NdB in Cmcm | r2SCAN+D4 | cell volume per atom: 20.6 Å³/atom
LaSb in F-43m | SCAN+rVV10 | cell volume per atom: 47.1 Å³/atom [expt.: LaSb (Fm-3m): volume 33.93 Å³/atom (diffraction)]
As6O13 in P21/m | DFT (r2SCAN) | cell volume per atom: 11.4 Å³/atom
Sn2SiS6 in Ibam | r2SCAN+rVV10 | cell volume per atom: 26.8 Å³/atom
Ti2AlC in R-3m | DFT (PBEsol) | cell volume per atom: 13.7 Å³/atom
rutile MgF2, +3% equibiaxial strain in (110) | DFT (r2SCAN) | cell volume per atom: 11.4 Å³/atom [expt.: unstrained MgF2 (P42/mnm): volume 10.88 Å³/atom (diffraction)]
Hf3Ag in P4/mmm | DFT (PBEsol) | cell volume per atom: 20.2 Å³/atom
WNi4 in I4/m | hybrid DFT (HSE06) | cell volume per atom: 11.3 Å³/atom [expt.: volume 11.67 Å³/atom (diffraction)]
Mg2CdY3Cu3 in Amm2, -1.5% biaxial strain in the (001) plane | r2SCAN+D3(BJ)-ATM | cell volume per atom: 20.4 Å³/atom
LiRaPo2 in P4/nmm | r2SCAN+rVV10 | cell volume per atom: 35.5 Å³/atom
Ga2TiI8 in C2/m | r2SCAN+U+rVV10 | cell volume per atom: 39.1 Å³/atom
AgGa3Al6 in Cmc21 | DFT (r2SCAN) | cell volume per atom: 17.6 Å³/atom
CsKNaAs in P-3m1 | r2SCAN+rVV10 | cell volume per atom: 35.5 Å³/atom
ScZn2Ge in P4/mmm | PET-MAD-S 1.6 (machine-learned potential) | cell volume per atom: 16.4 Å³/atom
Na2BiCuF8 in P-1 | r2SCAN+U | cell volume per atom: 13.2 Å³/atom
TbPdAs in Pnma | DFT (r2SCAN) | cell volume per atom: 19.3 Å³/atom
Pd4PtBi2 in C2/m | DFT (r2SCAN) | cell volume per atom: 18.9 Å³/atom
Na2SrBe2F8 in R-3m | hybrid DFT (HSE06) | cell volume per atom: 11.7 Å³/atom
Zn4Be12Se15 in I-43m | r2SCAN+rVV10 | cell volume per atom: 17.8 Å³/atom
Zr2Ta3Cr in R-3m, uniaxially strained by +1.2% along [1-100] | DFT (r2SCAN) | cell volume per atom: 19.0 Å³/atom
D019 Ti3Sn in P63/mmc, +1% equibiaxial strain in (0001) | DFT (r2SCAN) | cell volume per atom: 18.1 Å³/atom
Ag2CoGe2Te5 in Pca21 | r2SCAN+rVV10 | cell volume per atom: 24.8 Å³/atom
CdGeN2 in Pna21 | r2SCAN+rVV10 | cell volume per atom: 13.0 Å³/atom
Cs4ClBr3 in Pm-3m | hybrid DFT (HSE06) | cell volume per atom: 48.3 Å³/atom
Mo5Si in Cmmm | DFT (PBEsol) | cell volume per atom: 14.8 Å³/atom
antifluorite Na2Te | PBE0 | cell volume per atom: 32.1 Å³/atom [expt.: volume 32.60 Å³/atom (diffraction)]
Ra2CePtO6 in Fm-3m | DFT (r2SCAN) | cell volume per atom: 15.4 Å³/atom
Ru2CuAl3 in Cmmm | DFT (r2SCAN) | cell volume per atom: 13.1 Å³/atom
antiperovskite Ca3AuN | HSE12s | cell volume per atom: 22.6 Å³/atom [expt.: volume 22.42 Å³/atom (diffraction)]
wurtzite BeO, +2% equibiaxial strain in (10-10) | PET-MAD-S 1.6 (machine-learned potential) | cell volume per atom: 7.1 Å³/atom [expt.: unstrained BeO (P63mc): volume 6.90 Å³/atom (diffraction)]
HgSiF6 in R-3 | vdW-DF2 | cell volume per atom: 13.3 Å³/atom
MgCuP in P-62m | hybrid DFT (HSE06) | cell volume per atom: 14.8 Å³/atom